Calculated properties

formula  space group  case  method  mean atomic volume [A^3/atom]  measured
ordered Hf₀.₂₅Zr₀.₂₅Ti₀.₅O₂  Cm  -2.4% biaxial strain parallel to (001)  r2SCAN  12.6  -
PdK₂FrF₅  P4/mbm  -  r2SCAN  18.9  -
MoNbN  P4/nmm  -  PET-OMAD-S (machine-learned potential)  12.2  -
Pb₄MgSSe₄  I4/m  -  HSE06  27.2  -
ZnIr₆Ti₅  Immm  -  r2SCAN  14.6  -
ordered MoReS₀.₅Se₃.₅  Cm  +1.6% [001] uniaxial strain  r2SCAN+D3(BJ)  20.2  -
Sn₂In₄Hg₂Mn  C2/m  -  r2SCAN  25.9  -
ordered CaPtAs₀.₅P₀.₅  Pmc2₁  -  r2SCAN  20.5  -
GaGeP  P3m1  -  LDA  20.8  -
Ga₄PtSr  Cmcm  -  r2SCAN  19.6  -
RuGaGe  F-43m  -  PBEsol  16.6  -
Sr₂Cs₂STe₂  C2/m  -  PBEsol  44.5  -
PdCs₂Te₂  Immm  -  PBEsol  37.2  -
Ga₃Y₅  C2/m  -  r2SCAN  26.2  Ga3Y5 (P4/ncc): volume 25.85 Å³/atom (diffraction)
Zr4Nb2C3S3  C2/c  -  r2SCAN  14.9  -
AlPdTi  P6₃/mmc  +2% biaxial strain parallel to (0001)  PET-OMAD-S (machine-learned potential)  15.3  -